DFT results

CaMn2P2 in P-3m1; r2SCAN+SOC; average DOS within approximately ±0.2 eV of the Fermi level: 0.665 states/eV per atom; maximum site-projected spin moment: 3.025 μB; magnitude of the largest atomic orbital magnetic moment: 0.006 μB [experimental value: ordered moment 4.2 μB (for Mn, give or take 0.5, at a low temperature, by neutron diffraction, on a single crystal)]
LiLuCu2F8 in I422; r2SCAN; E above hull: 31 meV atom⁻¹; cohesive energy: 4.62 eV/atom; ρ_calc: 5.59 g/cm³
Zn3TiSn2N6 in Pmc21; r2SCAN with the gap of HSE06, with independent particles; imaginary part of the film's refractive index at 193 nm: 1.45; film n at 193 nm: 2.49
VCoRh in Cm; r2SCAN + spin-orbit coupling; MAE per unit volume: 0.024 MJ/m³; magnetocrystalline anisotropy (MCA): 0.0028 meV per magnetic atom; spin contribution to the magnetization: 0.19 T